* IrNb8 (space group I4/mmm, #139): DFT (r2SCAN) energy above hull 15 meV/atom, cohesive energy 6.71 eV/atom, states at Fermi level 0.78 per eV per atom, unenhanced Sommerfeld coefficient 16.65 mJ/(mol K²), density 9.88 g/cm³, formation energy with spin-orbit coupling -0.207 eV/atom
* AuRhNb2 (space group P4/mmm, #123): DFT (r2SCAN) energy above hull 1 meV/atom, cohesive energy 5.75 eV/atom, states at Fermi level 0.63 per eV per atom, unenhanced Sommerfeld coefficient 5.92 mJ/(mol K²), density 12.36 g/cm³, formation energy with spin-orbit coupling -0.348 eV/atom
* ZnRu3Y2 (space group R-3m, #166): DFT (r2SCAN) energy above hull 1 meV/atom, cohesive energy 5.12 eV/atom, states at Fermi level 0.57 per eV per atom, unenhanced Sommerfeld coefficient 8.04 mJ/(mol K²), density 8.51 g/cm³
* a-Ge0.49Te0.32Se0.19: r2SCAN+rVV10 (remark: a learned potential made the glass) vibrational entropy at 300 K 5.22 k_B per atom, zero-point energy 23.0 meV/atom
* VCo2Zn (space group Fm-3m): PBEsol+DMFT electronic heat capacity coefficient γ 17.904 mJ/(mol K²)
* iron(III) titanate (Fe2TiO5) (space group Cmcm, #63): r2SCAN+U isochoric heat capacity (50 K) 14.4 J/(mol K), isochoric heat capacity (100 K) 53.6 J/(mol K), isochoric heat capacity (200 K) 117.6 J/(mol K), isochoric heat capacity (298 K) 151.2 J/(mol K), isochoric heat capacity (600 K) 184.8 J/(mol K), isochoric heat capacity (1000 K) 193.6 J/(mol K); vs measured: heat capacity 164.3 J/(mol K) (pseudobrookite, 298 K)
* Np2Ba3N6 (space group I4/mmm, #139): DFT (r2SCAN) energy above hull 65 meV/atom, cohesive energy 5.06 eV/atom, states at Fermi level 0.40 per eV per atom, unenhanced Sommerfeld coefficient 10.2 mJ/(mol K²), density 7.84 g/cm³, formation energy with spin-orbit coupling -1.151 eV/atom
* ZnSr6Ba3 (space group P-3m1, #164): DFT (r2SCAN) energy above hull 30 meV/atom, cohesive energy 1.86 eV/atom, states at Fermi level 0.64 per eV per atom, unenhanced Sommerfeld coefficient 15.2 mJ/(mol K²), density 2.95 g/cm³
* Al3FeHf (space group Pnma, #62): DFT (r2SCAN) energy above hull 151 meV/atom, cohesive energy 4.63 eV/atom, states at Fermi level 0.41 per eV per atom, unenhanced Sommerfeld coefficient 4.90 mJ/(mol K²), density 6.50 g/cm³, formation energy with spin-orbit coupling -0.272 eV/atom
* Pt2PdRu (space group R-3m, #166): DFT (r2SCAN) energy above hull 42 meV/atom, cohesive energy 5.44 eV/atom, states at Fermi level 1.43 per eV per atom, unenhanced Sommerfeld coefficient 13.52 mJ/(mol K²), density 16.86 g/cm³, formation energy with spin-orbit coupling -0.001 eV/atom
* GaInYLa (space group F-43m, #216): DFT (r2SCAN) energy above hull 113 meV/atom, cohesive energy 3.92 eV/atom, states at Fermi level 0.45 per eV per atom, unenhanced Sommerfeld coefficient 4.28 mJ/(mol K²), density 6.37 g/cm³
* Zr2Fe2Ga (space group P4/mbm): DFT (r2SCAN) energy above hull 227 meV/atom, cohesive energy 4.89 eV/atom, states at Fermi level 0.83 per eV per atom, unenhanced Sommerfeld coefficient 9.80 mJ/(mol K²), density 7.16 g/cm³
* bismuth sesquioxide (Bi2O3) (space group P212121, #19): a learned potential, harmonic, at constant volume, without any electrons' part, on a structure that the potential relaxed and DFT didn't harmonic heat capacity at 298 K by a learned potential 105.5 J/(mol K); vs measured: Bi2O3 (P21/c): heat capacity 114 J/(mol K) (298.15 K, evaluated compilation)
* SnPbSi2O8 (space group Cmm2): PET-OMAD-S (machine-learned potential) lowest optical phonon at the zone centre (negative if imaginary) 100.5 cm⁻¹, mean linear thermal expansion coefficient at 300 K 6.362 10⁻⁶/K, mean Grüneisen parameter at 300 K 1.323, heat capacity at constant pressure at 300 K 212.2 J/(mol K), entropy at 298.15 K 187.9 J/(mol K)
* Co2Zr2TiHfSi4 (space group C222, #21): PBEsol+DMFT electronic heat capacity coefficient γ 46.54 mJ/(mol K²)
* Pb4Fr3F12 (space group Im-3m, #229): DFT (r2SCAN) energy above hull 45 meV/atom, states at Fermi level 0.15 per eV per atom, unenhanced Sommerfeld coefficient 6.8 mJ/(mol K²), density 6.61 g/cm³, formation energy with spin-orbit coupling -2.513 eV/atom
* iron monosilicide (FeSi) (space group Pm-3m, #221): PBEsol+DMFT electronic heat capacity coefficient γ 1.916 mJ/(mol K²); vs measured: FeSi (cubic, P213): Sommerfeld coefficient 5.1 mJ/(mol K²) (linear term below 0.1 K, from defect-induced carriers)
* Au4CuMg2 (space group I4/mmm, #139): DFT (r2SCAN) energy above hull 67 meV/atom, cohesive energy 3.34 eV/atom, states at Fermi level 0.27 per eV per atom, unenhanced Sommerfeld coefficient 4.48 mJ/(mol K²), density 12.07 g/cm³, formation energy with spin-orbit coupling -0.351 eV/atom
* BaLaNbO5 (space group P-1): PET-MAD, harmonic, on a structure that the potential relaxed and DFT didn't ratio of the lowest phonon gap's upper edge to its lower (1 if there is no gap) by a learned potential 1, zero-point energy by a learned potential 53.9 meV per atom, vibrational entropy at 298 K by a learned potential 203.2 J/(mol K)
* zinc tungsten oxide (ZnWO4) (space group P2/c, #13): DFT (r2SCAN) vibrational entropy (50 K) 7.8 J/(mol K), vibrational entropy (100 K) 30.0 J/(mol K), vibrational entropy (200 K) 76.8 J/(mol K), vibrational entropy (298 K) 117.0 J/(mol K), vibrational entropy (600 K) 205.2 J/(mol K), vibrational entropy (1000 K) 277.2 J/(mol K); vs measured: standard entropy 130 J/(mol K) (298 K)
* SnAlO2 (space group P1, #1): PET-MAD, harmonic, on a structure that the potential relaxed and DFT didn't ratio of the lowest phonon gap's upper edge to its lower (1 if there is no gap) by a learned potential 1, zero-point energy by a learned potential 70.1 meV per atom, vibrational entropy at 298 K by a learned potential 81.2 J/(mol K)
* Mn3Co (space group P4/nmm, #129): PBEsol+DMFT electronic heat capacity coefficient γ 22.036 mJ/(mol K²)
* TcCl4 (space group Pbca): r2SCAN+rVV10 vibrational entropy (50 K) 21.5 J/(mol K), vibrational entropy (100 K) 58.0 J/(mol K), vibrational entropy (200 K) 119.0 J/(mol K), vibrational entropy (298 K) 162.5 J/(mol K), vibrational entropy (600 K) 245.5 J/(mol K), vibrational entropy (1000 K) 308.0 J/(mol K)
* Ni12CaB6 (space group R-3m, #166): DFT (r2SCAN) energy above hull 0.0 meV/atom, cohesive energy 5.36 eV/atom, states at Fermi level 0.45 per eV per atom, unenhanced Sommerfeld coefficient 20.3 mJ/(mol K²), density 7.12 g/cm³
* RhNi3La2P4 (space group P-4m2, #115): DFT (r2SCAN) energy above hull 35 meV/atom, cohesive energy 5.17 eV/atom, states at Fermi level 0.33 per eV per atom, unenhanced Sommerfeld coefficient 7.7 mJ/(mol K²), density 7.13 g/cm³
* TiCoPdZn (space group P4mm): DFT (r2SCAN) energy above hull 65 meV/atom, cohesive energy 4.18 eV/atom, states at Fermi level 0.40 per eV per atom, unenhanced Sommerfeld coefficient 3.80 mJ/(mol K²), density 8.45 g/cm³
* In2RuY6 (space group Pmm2, #25): DFT (r2SCAN) energy above hull 34 meV/atom, cohesive energy 4.42 eV/atom, states at Fermi level 1.02 per eV per atom, unenhanced Sommerfeld coefficient 21.60 mJ/(mol K²), density 5.72 g/cm³
* MnLa4Cl5 (space group C2/m, #12): r2SCAN+rVV10 energy above hull 87 meV/atom, cohesive energy 4.55 eV/atom, states at Fermi level 0.16 per eV per atom, unenhanced Sommerfeld coefficient 3.7 mJ/(mol K²), density 5.01 g/cm³
* PdNi2Sc (space group P4/mmm, #123): DFT (r2SCAN) energy above hull 54 meV/atom, cohesive energy 4.86 eV/atom, states at Fermi level 0.79 per eV per atom, unenhanced Sommerfeld coefficient 7.44 mJ/(mol K²), density 8.24 g/cm³
* K2HI (space group Pnma, #62): r2SCAN+rVV10 isochoric heat capacity (50 K) 46.0 J/(mol K), isochoric heat capacity (100 K) 65.2 J/(mol K), isochoric heat capacity (200 K) 78.0 J/(mol K), isochoric heat capacity (298 K) 86.0 J/(mol K), isochoric heat capacity (600 K) 95.2 J/(mol K), isochoric heat capacity (1000 K) 98.0 J/(mol K)
* CrS2O8 (space group R3, #146): r2SCAN+U energy above hull 85 meV/atom, states at Fermi level 0.39 per eV per atom, unenhanced Sommerfeld coefficient 10.1 mJ/(mol K²), density 2.95 g/cm³
* PtAg6Cl12 (space group R-3, #148): r2SCAN+rVV10 energy above hull 21 meV/atom, cohesive energy 2.81 eV/atom, states at Fermi level 0.45 per eV per atom, unenhanced Sommerfeld coefficient 20.1 mJ/(mol K²), density 4.91 g/cm³, formation energy with spin-orbit coupling -0.659 eV/atom